DFT results

crystal  space group  system  theory  remark  result  observed
Na5Fe3F14  P2_1/c  -  r²SCAN+U  -  formation energy -2.83 eV per atom  -
Fr2CO3·3H2O  P2/c  -  DFT (r2SCAN)  -  energy above hull 0.0 meV/atom; density 4.56 g/cm³; formation energy with spin-orbit coupling -1.385 eV/atom  -
Na6I5Cl  C2/m  -  r²SCAN+rVV10  -  energy above hull 19 meV/atom; cohesive energy 2.85 eV/atom; density 3.62 g/cm³; formation energy with spin-orbit coupling -1.553 eV/atom  -
YWN3  C2/c  native yttrium interstitial (Y_{i})  r²SCAN with HSE06 band edges  further charges may be stable  zero phonon line (hole capture at charge +2) 2.28 eV; relaxation energy (hole capture at charge +2) 0.51 eV; emission peak if radiative (hole capture at charge +2) 1.78 eV; emission width at 300 K (hole capture at charge +2) 0.44 eV  -
MgAs3P  Pc  -  DFT (PBEsol)  -  bulk modulus 51 GPa  -
Fe (110) in contact with fluorite-structured CaF2 (111)  -  -  r²SCAN+rVV10 with HSE06 band edges  -  electron barrier 3.44 eV  -
RbSi  P3m1  -  vdW-DF  -  volume 37.8 Å³ per atom  RbSi (P-43n): volume 34.66 Å³/atom (293 K, diffraction)
CdZnSe2  I-42d  zinc vacancy defect (Vac_{Zn})  hybrid DFT (HSE06)  further charges may be stable  transition level above valence band (+2/0) 0.38 eV; transition level below conduction band (+2/0) 1.52 eV; transition level above valence band (0/-1) 0.72 eV; transition level below conduction band (0/-1) 1.18 eV; transition level above valence band (-1/-2) 0.74 eV; transition level below conduction band (-1/-2) 1.16 eV  -
ZrNbMo  Imma  -  DFT (r2SCAN)  -  field gradient Vzz (Zr) 0.60 ×10²¹ V/m²; field gradient's asymmetry (Zr) 0.55; quadrupole coupling size (Zr) 2.54 MHz; highest NQR line (Zr) 0.724 MHz; field gradient Vzz (Nb) 1.74 ×10²¹ V/m²; field gradient's asymmetry (Nb) 0.44  -
film of rhombohedral B (11-20) on trigonal GeO2 (01-11), coincidence cell 2  -  -  r²SCAN+rVV10  -  shortest distance across 1.39 Å; interface dipole -0.432 eV  -
K2Li2SnTe4  Fmm2  -  MACE-MPA-0+D3(BJ) (machine-learned potential)  -  bulk modulus 21 GPa  -
SrMgZnSb2O8  P3  -  MACE-MPA-0 (machine-learned potential)  -  bulk modulus 64 GPa  -